1. orthorhombic Al5GaP6 [C222]: PET-MAD-S 1.6+D3(BJ) (machine-learned potential) mean lattice thermal conductivity at 300 K 48.27 W/(m K), mean lattice thermal conductivity at 300 K with a single isotope of each element 49.29 W/(m K)
2. orthorhombic Ni2MgO3 [Immm], evaluated at temperature T = 300 K: r²SCAN+U cubic forces at classical thermal displacements percent of harmonic 16, four phonon percent of heat carrying phonons scattering 6, tunnelling percent of conductivity 1
3. monoclinic Hg2Pb3MgTe6 [C2]: PET-OMat-S (machine-learned potential) formation energy -0.3 eV/atom
4. orthorhombic VUO5 [Pbcm]: HSE sizes of the largest moments within atomic spheres (U) 0.86 μB
5. Ba2ZrPtO6 [Fm-3m]: LDA calculated band gap 1.7 eV
6. rhombohedral GeBi2Te4 [R-3m]: LDA lowest optical phonon at the zone centre (negative if imaginary) 33.60 cm⁻¹
7. LaHfAu2Ga2 [Amm2], neutral Ga vacancy, 24-atom cell, from the pure elements: r²SCAN formation energy 2.1 eV
8. amorphous Sn39Zn39Ga22 oxide: r²SCAN+rVV10 (remark: a learned potential made the glass) harmonic heat capacity (100 K) 0.188 J/(g K), harmonic heat capacity (150 K) 0.276 J/(g K), harmonic heat capacity (200 K) 0.344 J/(g K), harmonic heat capacity (250 K) 0.394 J/(g K), harmonic heat capacity (300 K) 0.431 J/(g K), harmonic heat capacity (400 K) 0.478 J/(g K)
9. CaCuTeF [P4/nmm], +1.5% biaxial strain in the (001) plane, other dimensions held: HSE calculated band gap 2.5 eV
10. Li4Ti4Ni5Ge5 [I-4]: r²SCAN+rVV10 magnetic moment 0.0 μB/atom
11. amorphous Ti50La26Si24 oxide: r²SCAN+rVV10 (remark: a learned potential made the glass) harmonic heat capacity (500 K) 0.643 J/(g K), harmonic heat capacity (600 K) 0.669 J/(g K)
12. rhombohedral NiMgF6 [R-3]: r²SCAN shear modulus 40 GPa, Young's modulus 92 GPa
13. HgxPd1−xSe (x = 0.867) [F-43m], substitutionally disordered alloy: r²SCAN+rVV10 mean sizes of spin moments in atomic spheres (Pd) 0.17 μB
14. zircon-type ZrSiO4, Si-site Bi (BiSi), site fraction 1/8: N12 net spin moment of the cell 1 μB, largest spin moment on one atom 0.170 μB
15. monoclinic Pt3Ni4Co2 [C2/m]: r²SCAN states at the Fermi level per eV per atom of its element (Co 3d) 0.99, states at the Fermi level per eV per atom of its element (Ni 3d) 0.80, states at the Fermi level per eV per atom of its element (Pt 5d) 0.41
16. tetragonal Sn6YSr [P4/mmm]: PBEsol + spin-orbit coupling plasma energy (a) 5.8 eV, plasma energy (c) 5.9 eV
17. hexagonal SnRbIO6 [P6_322], evaluated at temperature T = 300 K: r²SCAN lattice thermal conductivity (a) 6.5 W/(m K), lattice thermal conductivity (b) 6.5 W/(m K), lattice thermal conductivity (c) 1.2 W/(m K)
18. layered hexagonal MoMgN2: r²SCAN volume 10 Å³/atom [measured: volume 9.68 Å³/atom (298 K, diffraction)]
19. cubic RaO [Fm-3m]: TPSS (remark: doubtful: it includes the strain energy of another functional's geometry) formation energy -2.4 eV/atom
20. tetragonal Zn2RuNb [P4/mmm]: GGA-PBEsol resistivity times mean free path, ρλ (along c) 12.03 10⁻¹⁶ Ω m²
21. SrPtAu [Imma]: r²SCAN interband ε2 (3 eV) 9.5, interband ε2 (5 eV) 5.1
22. Zr2N [P42/mnm]: r²SCAN bulk modulus 184 GPa
23. trigonal ZnHg2Mg3Te6 [P3m1]: r²SCAN lowest optical phonon at the zone centre (negative if imaginary) 17.16 cm⁻¹, mean lattice thermal conductivity at 300 K 1.622 W/(m K), lattice thermal conductivity across the c axis at 300 K 2.048 W/(m K), mean lattice thermal conductivity at 300 K with a single isotope of each element 1.653 W/(m K)
24. cubic Mo15Nb [Pm-3m]: r²SCAN (remark: metallic, and in good metals electrons carry most of the heat) bulk over shear modulus 2.19, longitudinal sound speed 6.52 km/s, transverse sound speed 3.48 km/s, mean sound speed 3.88 km/s, Debye temperature 461 K, minimum lattice thermal conductivity 1.2 W/(m K)